Simulation summary

With revTPSS, we obtain for Ir substituting for Ta in double perovskite Sr2AlTaO6 (Fm-3m) (1 in 4) a calculated widest gap near the Fermi level of 2.650 eV and a calculated gap between filled and empty levels of 0.000 eV.

Calculations on Ag5SF4 (I4/m) with r2SCAN meta-GGA yield an electrons per atom (filled shells, Ag 4d) of 9.8, a band centre from the Fermi level (filled shells, Ag 4d) of -2.57 eV, an electrons per atom (filled shells, S 3p) of 4.8, a band centre from the Fermi level (filled shells, S 3p) of -3.70 eV, an electrons per atom (filled shells, F 2p) of 5.7 and a band centre from the Fermi level (filled shells, F 2p) of -4.25 eV.

Calculations on ZrTi2C3 (P-3m1) with r2SCAN meta-GGA yield a states at the Fermi level per eV per atom of its element (Zr 4d) of 0.091, a states at the Fermi level per eV per atom of its element (Ti 3d) of 0.12 and a states at the Fermi level per eV per atom of its element (C 2p) of 0.15.

Calculations on NiPt2Se6 (C2/m) with r²SCAN+rVV10 yield a volume of 21.7 Å³ per atom.

Calculations on SmNiGa2 (Cmmm) with r2SCAN meta-GGA yield a formation energy of -0.71 eV per atom.

With SCAN+rVV10, we obtain for Sb substituting for Ti (Sb_{Ti}) in Ba3HfTi2O9 (P-3m1) (1-in-6 replacement) (remark: doubtful: it includes the strain energy of another functional's geometry) a substitution energy of 6.52 eV.

Calculations on Ni3Sn4 (R-3m) with PBEsol + SOC yield a resistivity at 300 K (a) of 5.6 μΩ cm and a resistivity at 300 K (c) of 15 μΩ cm. Measurements on Ni3Sn4 (C2/m) find a resistivity of 28.5 μΩ cm (293 K) and a resistivity of 28.5 μΩ cm (polycrystal, 295 K, van der Pauw).

With r2SCAN meta-GGA, we obtain for MgPtZn4 (F-43m) a mean Bader basin volume (Mg) of 5.7 Å³, a mean Bader basin volume (Pt) of 25.1 Å³ and a mean Bader basin volume (Zn) of 13.7 Å³.

With BLYP, we obtain for InAlPAs (P3m1) a hole mass (harmonic mean over directions) of 0.094 m_e.

Calculations on Ba2Ag2SbP (P-6m2) with r²SCAN + SOC (remark: The undoped crystal's own electrons and holes change the coefficient by 10 μV/K or more up to 10¹⁸ per cm³ at 300 K, up to 10¹⁹ at 600 K and up to 10²⁰ at 900 K, and the second set's often at heavier doping and lower temperature too. Those values hang on the gap, and on giving electrons and holes the same relaxation time. r2SCAN usually makes a gap too narrow. HSE06 gives these bands a gap of 0.38 eV) yield a undoped conductivity over relaxation time (a, 300 K) of 0.25 ×10¹⁸ per Ω m s, a undoped conductivity over relaxation time (a, 600 K) of 2.1 ×10¹⁸ per Ω m s, a undoped conductivity over relaxation time (a, 900 K) of 5.8 ×10¹⁸ per Ω m s, a undoped conductivity over relaxation time (c, 300 K) of 0.034 ×10¹⁸ per Ω m s, a undoped conductivity over relaxation time (c, 600 K) of 0.27 ×10¹⁸ per Ω m s and a undoped conductivity over relaxation time (c, 900 K) of 0.60 ×10¹⁸ per Ω m s.

With DFT (PBEsol), we obtain for Sb substituting for Co (Sb_{Co}) in full-Heusler Co2FeAl (1-in-16 replacement) a density of states within about 0.4 eV of the Fermi level of 0.626 states/eV per atom, a spin polarisation near the Fermi level of -37.34 %, a net spin moment of the cell of 40.03 μB and a largest spin moment on one atom of 2.773 μB.

With Meep, on r²SCAN with the gap of HSE06, we obtain for FeGa2N3 (I-4m2) a wire grid's extinction ratio at 193 nm of 35.5 dB and a wire grid's transmittance at 193 nm of 28 %.

Calculations on RbMgScCl6 (P-31c) with r²SCAN+rVV10 yield an electron density of states mass of 16 m_e, an effective density of conduction states at 300 K of 1.5e+21 per cm³, a distance to the next conduction band of 0.00 eV, a hole mass of 5.2 m_e, a hole density of states mass of 11 m_e and an effective density of valence states at 300 K of 9.6e+20 per cm³.

With SOGGA, we obtain for Mn2FePtNi2 (P3m1) a calculated band gap of 0.00 eV.

Calculations on Ce2Ni21B6 (Fm-3m) with r2SCAN meta-GGA yield an absorption of a small sphere in water (400 to 700 nm) of 15 μm²/μm³ and an absorption of a small sphere in water (700 to 1350 nm) of 4.2 μm²/μm³.

Calculations on CuGeF4 (C2/c) with PET-OMat-S (machine-learned potential) yield a lowest optical phonon at the zone centre (negative if imaginary) of -124.3 cm⁻¹.

With r²SCAN+rVV10, we obtain for a CrH16C8O2Br2(0 0 1) slab (P-1) (a half layer of H termination above a half layer of H and C, from the bulk band edges) a surface ionization energy of 2.93 eV.

With HSE06 hybrid DFT, we obtain for a neutral S vacancy defect (v_{S}) (site 2 of 3) in a sheet of MnNb2S6 (27-atom supercell) (remark: not the ground state) a net spin moment of the cell of 9.96 μB and a largest spin moment on one atom of 3.822 μB.

Calculations on MgPd12Ag3 (P4/mmm) with r2SCAN meta-GGA yield a states at the Fermi level of 1.06 per eV per atom.

With HSE12, we obtain for Cd substituting for Ag (site 3 of 3) in Ag6Zn6Sn (C2/m) (1 in 12) a density of states within about 0.4 eV of the Fermi level of 0.202 states/eV per atom.

Calculations on Na3Ag3CuCl8 (C2/m) with r2SCAN meta-GGA yield an energy above hull of 22 meV/atom, a cohesive energy of 2.97 eV/atom and a density of 3.61 g/cm³.

Calculations on Sr3LaNb3O12 (R3) (T = 300 K) with r2SCAN meta-GGA yield a lattice thermal conductivity (a) of 2.4 W/(m K), a lattice thermal conductivity (b) of 2.4 W/(m K) and a lattice thermal conductivity (c) of 1.8 W/(m K).

With r2SCAN meta-GGA, we obtain for Zr3Bi (P4/mmm) a mean Bader charge (Zr) of 0.51 e and a mean Bader charge (Bi) of -1.52 e.

With r²SCAN, at 300 K with vibrations, we obtain for Ba2HfZrO6 (Fm-3m) a volume at 300 K with vibrations by r2SCAN of 14.84 Å³ per atom.